MgMoN2 (P63/mmc), at 6 GPa
functional: r²SCAN
average volume per atom: 9 Å³ per atom
lab value: MgMoN2 (P63/mmc) at ambient pressure: volume = 9.68 Å³/atom (298 K, diffraction)

Li2HoBiS4 (P2/m)
functional: r²SCAN
average volume per atom: 21 Å³ per atom

LaPtAs (I4_1md)
functional: HSE06
average volume per atom: 23 Å³ per atom

beryllium telluride (F-43m)
functional: LAK
average volume per atom: 23 Å³ per atom

TiWAu (P4/nmm)
functional: r²SCAN
average volume per atom: 16 Å³ per atom

LiPbCrO4 (Imma)
functional: r2SCAN+U
average volume per atom: 12 Å³ per atom

BaCu(CO3)2 (P-1)
functional: r²SCAN
average volume per atom: 13 Å³ per atom

TiAu2 (I4/mmm)
functional: r²SCAN
average volume per atom: 17 Å³ per atom
lab value: volume = 16.74 Å³/atom (diffraction)